First-principles data

BaTi5O11 (P21/c) by r2SCAN meta-GGA → effective mass of holes in the b direction 2.1 m0, effective hole mass along a direction tilted 6° from the c axis 3.8 m0, effective mass of holes at 6° to the bc-plane normal 5.4 m0
orthorhombic C1 Cl14 Zr6 (Cmce) by r2SCAN meta-GGA → shear modulus μ 16.7 GPa, Young's modulus of elasticity 40.8 GPa, negative ratio of transverse to axial strain 0.22, density ρ 3.35 g/cm3, K 23.8 GPa, universal elastic anisotropy (A_U) 0.63
zincblende boron phosphide (F-43m) by HSE06 hybrid DFT → calculated E_gap 1.9 eV; vs lab value: band gap 2.1 eV (indirect)
cubic Mn5 Ni1 S8 (F-43m) by r2SCAN meta-GGA → logarithmic volume derivative of the magnetic moment 0.71, K 74.2 GPa
orthorhombic Li2 Mg1 Se4 Si1 (Pmn2_1) by r2SCAN meta-GGA → ε(0) 7
monoclinic calcium metavanadate (CaV2O6) (C2/m), electron transport by r2SCAN + SOC (remark: The electrons are so heavy that they may hop rather than move in bands, which the calculation assumes) → Seebeck coefficient (1e+18 cm⁻³ doping, 900 K) -897 μV K⁻¹, Seebeck coefficient (1e+19 cm⁻³ doping, 900 K) -699 μV K⁻¹, Seebeck coefficient (1e+20 cm⁻³ doping, 900 K) -500 μV K⁻¹, Seebeck coefficient (1e+21 cm⁻³ doping, 900 K) -300 μV K⁻¹
In2GaAlAs4 (Amm2) by GGA-PBEsol (remark: without LO-TO splitting) → highest-frequency Γ mode without LO–TO splitting 336 1/cm
orthorhombic Al1 Ge3 Y2 (Pnma) by r2SCAN meta-GGA → shear modulus μ 44.8 GPa, Young's modulus of elasticity 113 GPa, negative ratio of transverse to axial strain 0.26, density ρ 5.54 g/cm3, K 77.9 GPa, universal elastic anisotropy (A_U) 0.46
orthorhombic B3 K1 O9 Sr4 (Ama2) by r2SCAN meta-GGA → electron effective mass along the b axis 0.47 m0, electron effective mass along [100] 0.50 m0, electron effective mass along c 0.59 m0
monoclinic Cu1 Hg1 In1 Te3 (Cm), electron transport by HSE06 + SOC → maximum power factor divided by relaxation time at 300 K 0.74 ×10¹⁰ W/(m K² s), maximum power factor divided by relaxation time at 600 K 4.4 ×10¹⁰ W/(m K² s), maximum power factor divided by relaxation time at 900 K 15 ×10¹⁰ W/(m K² s)
cubic B3 Co10 Mn1 (Fm-3m) by r2SCAN meta-GGA → net magnetization 1.2 μ_B/atom
tetragonal Ca2 Co1 N1 Pd1 (P4/mmm) by HSE06 hybrid DFT → calculated E_gap 0.0 eV
tetragonal Ag1 Al3 Y4 (P4/mmm) by r2SCAN meta-GGA → Y 4d projected DOS at the Fermi level (states/eV per Y atom) 0.74, Ag 4d projected DOS at the Fermi level (states/eV per Ag atom) 0.12, Al 3p projected DOS at the Fermi level (states/eV per Al atom) 0.28
rhombohedral P2 Se6 Ti1 (R3) by HSE06 hybrid DFT → calculated band gap energy E_g of the free-standing monolayer 2.13 eV
triclinic rubidium niobate (RbNbO3) (P-1) by r2SCAN meta-GGA → elastic tensor component C24 11.1 GPa, elastic tensor component C25 -5.4 GPa, elastic tensor component C26 -12.7 GPa, elastic tensor component C34 10.1 GPa, elastic tensor component C35 4.4 GPa, elastic tensor component C36 -0.7 GPa
orthorhombic Cu3 Sn1(130) slab (Cmcm), outermost layer a half layer of Sn, subsurface 2 Cu, Cu, Cu and 2 Cu by r2SCAN meta-GGA → outward relaxation of surface Sn atoms relative to the slab center -0.06 angstrom
rutile SnO2 (P42/mnm), P on O's site by DD-RSH-CAM (remark: further charges may be stable) → (+/3+) thermodynamic transition level above the valence band edge 3.34 eV, (+/3+) thermodynamic transition level below the conduction band edge 0.81 eV, (0/+) thermodynamic transition level above the valence band edge 3.73 eV, donor ionization energy (0/+) 0.41 eV, acceptor ionization energy (−/0) 4.03 eV, (−/0) thermodynamic transition level below the conduction band edge 0.11 eV
zinc oxide (ZnO), +1.2% biaxial strain parallel to (10-10) by HSE06 hybrid DFT → lowest optical phonon frequency at Γ (imaginary shown as negative) 98.30 1/cm
triclinic Hf1 Nb4 Ta4 V1 (P-1) by GGA-PBEsol → isotropic aggregate V_P 4.431 km/s, transverse sound velocity v_t of the polycrystalline aggregate 1.966 km/s, Debye temperature from elastic constants 254.4 K
CaWO4 (I41/a), F on O's site by HSE06 hybrid DFT → (0/+) thermodynamic transition level above the valence band edge 4.10 eV, donor ionization energy (0/+) 1.59 eV
tetragonal magnesium telluride (MgTe) (P4_2/mnm) by r2SCAN+SOC → cell volume per atom 35 A^3/atom; vs lab value: MgTe (P63mc): volume 32.42 Å³/atom (diffraction)
orthorhombic Pd2 Tl1 (Pnma) by r2SCAN meta-GGA → elastic tensor component C44 40.1 GPa, elastic tensor component C55 15.6 GPa, elastic tensor component C66 42.0 GPa
CaMnTe2O8 (C2/m) by HSE06 hybrid DFT (remark: doubtful: the cells may differ in a second way, such as a distortion that only some of them made, so their differences needn't come from the stated change; without LO-TO splitting) → highest-frequency Γ mode without LO–TO splitting 846 1/cm
orthorhombic Cu3 Pt2 Zn3 (Pmmm) by r2SCAN meta-GGA → average Bader charge of Pt -0.88 e, average Bader charge of Cu 0.13 e, average Bader charge of Zn 0.45 e